trigonal elemental sulfur [P3$_{2}$21] was studied in LDA (remark: doubtful: it relaxed to a cell whose proportions differ from the given one's by over 8%), where its conduction-band effective mass equals 0.47 m₀. Within DSH, tetragonal MgAt$_{2}$ [I$\bar{4}$2d] is found to have a calculated band gap E$_{g}$ of 4.6 eV. Within r2SCAN, orthorhombic MoRu$_{6}$Ga$_{5}$ [Immm] is found to have a maximum ρλ over the transport axes of 32.3 ×10⁻¹⁶ Ω m². Within r²SCAN+rVV10, amorphous Ti$_{0.83}$Zr$_{0.17}$O$_{2}$ (remark: a learned potential made the glass) is found to have a ρ of 4.31 g/cc. rhombohedral In$_{3}$Te$_{4}$ [R$\bar{3}$m] was studied in r²SCAN+rVV10, where its interband imaginary permittivity ε″ at 0.5 eV equals 0.04, its interband imaginary permittivity ε″ at 0.75 eV equals 12, its interband imaginary permittivity ε″ at 1 eV equals 16, its interband imaginary permittivity ε″ at 1.25 eV equals 7.7, its interband imaginary permittivity ε″ at 1.5 eV equals 8.9 and its interband imaginary permittivity ε″ at 2 eV equals 13. Se replacing Sn in 4H-stannic sulfide (25% Se doping) was studied in MS-PBEl, where its calculated largest energy gap near the Fermi level equals 0.849 eV and its calculated occupied-unoccupied gap equals 0.849 eV. As measured, undoped SnS2 (4-layer polytype, P63mc) has a band gap of 2.22 eV (optical absorption). tetragonal NbRh [P4/mmm] was studied in r2SCAN, where its a-axis length equals 2.850 Å and its cell parameter along the c axis equals 3.850 Å. Measurements on it find a = 2.842, c = 3.809 Å (diffraction). Within r²SCAN+rVV10, Fm-3m Al(100) on I4/mmm Ca4As2O(001) is found to have a minimum interfacial distance of 2.68 Å and an interface dipole Δ of 1.56 eV. orthorhombic Ba$_{2}$ZnSn$_{3}$ [Fmmm] was studied in r2SCAN, where its Re ε$_{r}$ at 633 nm wavelength equals 5.3 and its imaginary part of the relative permittivity at 633 nm equals 19. orthorhombic CaCu$_{4}$Al [Cmmm] was studied in r2SCAN, where its magnitude of the Al quadrupole coupling constant equals 6.06 MHz and its highest NQR transition frequency for Al equals 1.81 MHz. Zn3GaAl4 [R-3m] was studied in G0W0 from r²SCAN, where its G0W0 electron lifetime at 2 eV equals 14.0 fs, its G0W0 electron inelastic scattering length at 2 eV equals 21.1 nm, its G0W0 electron inelastic scattering length at 5 eV equals 4.1 nm, its quasihole lifetime at 2 eV from one-shot GW equals 11.7 fs and its inelastic mean free path (IMFP) of 2 eV holes from G₀W₀ equals 15.5 nm. perovskite strontium metagermanate was studied in HSEsol, where its incompressibility equals 209 GPa. When it is measured, the bulk modulus is 194 GPa (powder X-ray diffraction in a diamond anvil cell). orthorhombic MnRh$_{3}$Zn$_{2}$ [Cmmm] was studied in r2SCAN, where its volume equals 13 Å³ per atom. Within r²SCAN with spin–orbit coupling, electron carriers in orthorhombic BaAl$_{2}$Si$_{2}$ [Cmcm] (remark: The undoped crystal's own electrons and holes change the coefficient by 10 μV/K or more up to 10²¹ per cm³ at 300 K, up to 10²¹ at 600 K and up to 10²¹ at 900 K, and the second set's often at heavier doping and lower temperature too. Those values hang on the overlap, and on giving electrons and holes the same relaxation time. r2SCAN can close a real gap) is found to have a 900 K Seebeck coefficient when doped to 1e+20 carriers per cubic centimeter of -5 μV/K and a 900 K Seebeck coefficient when doped to 1e+21 carriers per cubic centimeter of -10 μV/K. Within r2SCAN, tetragonal Ba$_{4}$Ag [P4/nbm] is found to have a partial DOS of Ba 5d states at E$_{F}$ per eV and Ba atom of 1.24 and a partial DOS of Ag 4d states at E$_{F}$ per eV and Ag atom of 0.026. Sr2Ni5PdSn [Cm] was studied in HSE06, where its formation energy per atom equals -0.1 eV/atom. Within HSE06, rhombohedral VGaF$_{6}$ [R$\bar{3}$] (biaxially strained by +2.25% in the (0001) plane) is found to have a net magnetic moment μ of 0.2 μB/atom. Within r²SCAN with HSE06 band edges, La replacing Sr in monoclinic SrSi$_{7}$N$_{10}$ [Pc] (defect formation energy minimized over growth conditions) (remark: further charges may be stable) is found to have a formation energy with the Fermi level at midgap of 0.48 eV. Within r2SCAN, cubic Tl$_{2}$Ta$_{2}$O$_{7}$ [Fd$\bar{3}$m] is found to have a color coordinate L* of 46, an a* value of -1, a b* (CIELAB color) of -16 and a C* of 16. Within r²SCAN+rVV10 with HSE06 band edges, a N-site vacancy in orthorhombic PNF$_{2}$ [Cmc2$_{1}$] is found to have a number of unpaired spins in charge state +1 of 0.00, a number of unpaired spins in charge state 0 of 1 and a number of unpaired spins in charge state -1 of 0.00. Within HISS, Sr3As2 [Fdd2] is found to have a calculated direct band gap of 1.820 eV. orthorhombic La$_{3}$Pd$_{4}$Zn$_{4}$ [Immm] was studied in r²SCAN, with independent particles, where its k$_{film}$(365 nm) equals 2.54 and its 365 nm refractive index (RI) of the film equals 2.23. Within HSE06, K4PbU3O12 [Im-3m] is found to have a calculated SOC-corrected band gap of 2.92 eV. trigonal MgZn$_{2}$P$_{2}$ [P$\bar{3}$m1] was studied in r2SCAN, where its vibrational contribution to the free energy at 50 K equals 36 meV atom⁻¹, its vibrational contribution to the free energy at 100 K equals 32 meV atom⁻¹, its vibrational contribution to the free energy at 200 K equals 16 meV atom⁻¹, its vibrational contribution to the free energy at 298 K equals -11 meV atom⁻¹, its vibrational contribution to the free energy at 600 K equals -136 meV atom⁻¹ and its vibrational contribution to the free energy at 1000 K equals -361 meV atom⁻¹. Within r²SCAN with spin–orbit coupling, electrons in Mg5Te4S [I-4m2] is found to have a 600 K Seebeck coefficient when doped to 1e+18 carriers per cubic centimeter of -431 μV/K, a 600 K Seebeck coefficient when doped to 1e+19 carriers per cubic centimeter of -241 μV/K and a 600 K Seebeck coefficient when doped to 1e+20 carriers per cubic centimeter of -96 μV/K. monoclinic C$_{5}$H$_{11}$CuNO$_{7}$S [P2$_{1}$] was studied in r²SCAN+rVV10, where its ∂E$_{g}$/∂p equals 20.8 meV/GPa, its calculated slope of E$_{g}$ versus the natural logarithm of volume equals -0.46 eV, its calculated volume deformation potential of the minimum direct band gap equals -0.53 eV and its K equals 22.2 GPa. Within HSE12s, orthorhombic La$_{4}$CuIn$_{3}$ [Pmm2] is found to have a volume of 32 Å³ per atom. Within HSE06 with spin–orbit coupling, orthorhombic ordered AgSn$_{0.5}$Si$_{0.5}$Te$_{2}$ [Fmm2] is found to have an intrinsic conductivity per unit relaxation time (σ/τ) at T = 600 K of 0.0058 ×10¹⁸ per Ω m s and an intrinsic conductivity per unit relaxation time (σ/τ) at T = 900 K of 0.10 ×10¹⁸ per Ω m s. TaNi4P2 [P42/mnm] was studied in r2SCAN, where its Re ε$_{r}$ at 633 nm wavelength equals 1.3 and its imaginary part of the relative permittivity at 633 nm equals 16. tetragonal Ga$_{2}$BP$_{2}$As [I$\bar{4}$m2] (constrained to the Al$_{2}$BP$_{2}$As lattice) was studied in PBEsol, where its calculated band gap E$_{g}$ equals 0.4 eV. Within r2SCAN, orthorhombic Sc$_{2}$TaCo$_{2}$ [Cmmm] is found to have a formation energy per atom of -0.1 eV/atom. Within PET-MAD-S 1.6+D3(BJ) (machine-learned potential), hexagonal AsSeCl [P6$_{3}$mc] is found to have a volume of 24 Å³ per atom.